DFT results

Ba₂BiO₆Ta (#87) / DFT (r2SCAN) / atomic volume 15.8 Å3/atom
rhombohedral Sb (#166), at 1 GPa / DFT (PBE) / atomic volume 30.9 Å3/atom; vs experiment: Sb (R-3m) at ambient pressure: volume = 30.21 Å³/atom (299 K, diffraction)
La₉P (#162), no spin / DFT (r2SCAN) / atomic volume 36.5 Å3/atom
As₂Ir₂Sr (#139) / DFT (r2SCAN) / atomic volume 20.2 Å3/atom
CrFeO₆Te (#102) / r2SCAN+U / atomic volume 10.6 Å3/atom
GaHSiSr (#156) / DFT (PBEsol) / atomic volume 18.1 Å3/atom; vs experiment: volume = 19.00 Å³/atom (diffraction)
Ac₃AgMg₃Ni₂ (#189) / DFT (r2SCAN) / atomic volume 25.4 Å3/atom
F₆PdPt (#163) / DFT (PBE) / atomic volume 13.8 Å3/atom; vs experiment: F6PdPt (R-3): volume = 13.11 Å³/atom (diffraction)
SrGe4 (I4/mmm) / DFT (PBEsol) / atomic volume 22.2 Å3/atom
AuBiK₂ (#164) / r2SCAN+rVV10 / atomic volume 39.2 Å3/atom
B1 MgSe / MACE-MPA-0 (machine-learned potential) / atomic volume 20.8 Å3/atom
ordered In₀.₇₅Ga₀.₂₅N (#6) / DFT (PBEsol) / atomic volume 14.4 Å3/atom